formula & space group & system & functional & remark & result & experiment \\
\hline
baddeleyite-type scandium oxide fluoride & - & - & HSE & - & calculated smallest direct gap 6.458 eV & - \\
Cd$_2$P$_2$O$_7$ (cadmium diphosphate) & C2/m & cell parameters taken from Co$_2$P$_2$O$_7$ & evGW@r²SCAN & - & calculated smallest direct gap 7.923 eV & - \\
PbMgLi$_2$Se$_4$ & I$\bar{4}$ & - & LDA & - & calculated smallest direct gap 1.004 eV & - \\
SnSe2 & R-3m & sheet, 3 layers & HSE06+D3 & - & calculated smallest direct gap 1.599 eV & bulk SnSe2 (CdI2 type, P-3m1): smallest direct gap = 1.97 eV (single crystal, 77 K, allowed direct transitions, optical absorption edge) \\
LaOI & P4/nmm & - & HSE06+D3(BJ) & - & calculated smallest direct gap 4.626 eV & band gap = 4.82 eV (powder, diffuse reflectance) \\
half-Heusler SnIrNb & - & ε$_{biax}$ = -0.8% in the (001) plane & DD-r²SCANH & - & calculated smallest direct gap 1.523 eV & - \\
Na2ThAs2 & P-3m1 & - & mTASK & - & calculated smallest direct gap 2.617 eV & - \\
YMgNO & Pca2$_1$ & cell parameters taken from MgLaNO & HSE & - & calculated smallest direct gap 3.233 eV & - \\
Si$_5$Ge$_4$Sn & Imm2 & - & SCAN+rVV10 & - & calculated smallest direct gap 0.216 eV & - \\
BaMoS4 & I41/a & +2.4% biaxial strain in the (001) plane & HSE03 & - & calculated smallest direct gap 1.800 eV & - \\
Nb$_2$Ba$_2$O$_7$ & C2/m & external pressure of 8 GPa & LDA & - & calculated smallest direct gap 2.623 eV & - \\
wurtzite CdSe & P63mc & -0.5% biaxial strain in the (11-20) plane & GLLB-SC & - & calculated smallest direct gap 1.456 eV & unstrained CdSe (hexagonal, P63mc): band gap = 1.74 eV \\
Cd$_3$LiTlO$_4$ & Cm & cell parameters taken from CsLiCd$_3$O$_4$ & HSE & - & calculated smallest direct gap 2.320 eV & - \\
ordered Rb$_{0.5}$K$_{0.5}$TlBr$_{0.5}$Cl$_{1.5}$ & Pm & - & GGA-PBEsol & - & calculated smallest direct gap 3.359 eV & - \\
In$_2$CdCu$_2$Se$_5$ & Cm & (010) face, 8.3 Å slab & HSE12 & - & calculated smallest direct gap 1.717 eV & - \\
cinnabar (mercuric sulfide) & - & ε$_{biax}$ = -0.75% in the (11$\bar{2}$0) plane & HSE06+D3 & doubtful: two programs disagree under rev-vdW-DF2 & calculated smallest direct gap 2.571 eV & unstrained HgS (cinnabar (alpha), P3121): band gap = 2.1 eV (direct) \\
AlSc$_2$N$_3$ & P$\bar{3}$m1 & ε$_{biax}$ = +1.6% in the (0001) plane & sX-LDA & - & calculated smallest direct gap 2.844 eV & - \\
Sc$_2$CS & I$\bar{4}$2d & - & DD-r²SCANH & - & calculated smallest direct gap 2.026 eV & - \\
GaAlB2N4 & Amm2 & -0.75% biaxial strain in the (001) plane & HSE & - & calculated smallest direct gap 4.565 eV; energy relative to the unstrained cell 1.628 meV/atom; mean in-plane stress, positive in tension -3.996 GPa & - \\
open-framework elemental silicon (Si24) & - & +0.8% uniaxial strain parallel to [010] & DD-r²SCANH & - & calculated smallest direct gap 1.203 eV & unstrained Si (Cmcm): smallest direct gap = 1.51 eV (single crystal, optical absorption) \\
N (elemental nitrogen) & P6$_3$/mmc & external pressure of 1.5 GPa & rev-vdW-DF2 & - & calculated smallest direct gap 6.368 eV & N2 (Pa-3): optical gap = 8.5 eV (film, 6 K, VUV absorption) \\
ScY$_3$O$_6$ & R$\bar{3}$ & external pressure of 8 GPa & HSE & - & calculated smallest direct gap 6.473 eV & - \\
C6H16B2Cl4N2 & P-1 & +4.5% biaxial strain in the (001) plane & HSE06+D3 & - & calculated smallest direct gap 7.409 eV & - \\
M-type LuTaO4 & C2/c & -2.4% biaxial strain in the (001) plane & r²SCAN & - & calculated smallest direct gap 4.539 eV & - \\
BiCa$_2$SbO$_6$ & R$\bar{3}$ & cell parameters taken from Ba$_2$BiSbO$_6$ & DD-RSH-CAM & - & calculated smallest direct gap 4.726 eV & - \\
Sc2PBi & P63/mmc & (11-20) surface, 3.8 Å film & GGA-PBEsol & - & calculated smallest direct gap 0.529 eV & - \\
chalcopyrite ZnGeP2 & I-42d & +3.6% biaxial strain in the (001) plane & HSE & - & calculated smallest direct gap 1.672 eV & unstrained ZnGeP2 (chalcopyrite, I-42d): smallest direct gap = 2.37 eV (298 K) \\
CaClI & P3m1 & - & r²SCAN & - & calculated smallest direct gap 4.790 eV & - \\
Sn$_3$Ge$_2$SiN$_8$ & R3m & uniaxial ε_[1$\bar{1}$00] = +1%, ε$_⊥$ = 0 & BEEF-vdW & - & calculated smallest direct gap 0.778 eV & - \\
PdPt$_3$S$_8$ & R$\bar{3}$m & - & LDA & - & calculated smallest direct gap 0.457 eV & - \\
Ba2BiSbO6 & C2/m & +2% uniaxial strain along [100] & HSE & - & calculated smallest direct gap 3.907 eV & - \\
Cd3Zn3S2Se4 & P3m1 & +1.6% uniaxial strain along [1-100] & HSE & - & calculated smallest direct gap 1.744 eV; energy relative to the unstrained cell 1.158 meV/atom; uniaxial stress, positive in tension 0.936 GPa & - \\